Calculated properties

triclinic K3InO3 (space group P-1, triclinic) | HSE | calculated minimum direct band gap: 3.40 eV | calculated SOC-corrected band gap: 3.40 eV
Na2AgInF6 (space group R3) | HSE | calculated minimum direct band gap: 4.09 eV | calculated SOC-corrected band gap: 3.98 eV
trigonal Ba5Nb4O15 (space group P-3m1, trigonal), at the r²SCAN equilibrium geometry | LC-ωPBE | calculated minimum direct band gap: 9.53 eV; vs expt.: smallest direct gap = 3.9 eV (powder, diffuse reflectance)
Mo3Te2Se4 (space group P-6m2) | HSE | calculated minimum direct band gap: 0.97 eV | calculated SOC-corrected band gap: 0.78 eV | calculated minimum direct band gap with spin-orbit coupling: 0.78 eV
monoclinic KFe(SeO4)2 (space group C2/m, monoclinic) | r2SCAN+U | calculated minimum direct band gap: 2.74 eV
triclinic Li4FeO4 (space group P-1, triclinic) | r2SCAN+U | calculated minimum direct band gap: 0.64 eV
Rb2HfAs2S6 (space group P-3) | r2SCAN+rVV10 | calculated minimum direct band gap: 2.11 eV | calculated SOC-corrected band gap: 2.08 eV
monoclinic Tl3YAc2Se6 (space group C2/m, monoclinic) | r2SCAN+rVV10 | calculated minimum direct band gap: 2.07 eV | calculated SOC-corrected band gap: 1.77 eV
tetradymite-type Bi2TeSe2 | HSE | calculated minimum direct band gap: 1.40 eV; vs expt.: Bi2TeSe2 (alloy, R-3m): band gap = 0.25 eV (ARPES at 10-80 K)
orthorhombic LiTa2SbO8 (space group Cmmm, orthorhombic) | r²SCAN | calculated minimum direct band gap: 2.96 eV | calculated SOC-corrected band gap: 2.96 eV
BaIrO3 (space group Cmcm) | HSE | calculated minimum direct band gap: 0.80 eV; vs expt.: BaIrO3 (9R, C2/m): optical gap = 0.15 eV (single crystal, approximate, gap opening below the 180 K magnetic transition)
La3ScS6 (space group Pnnm) | HSE | calculated minimum direct band gap: 1.32 eV | calculated SOC-corrected band gap: 1.31 eV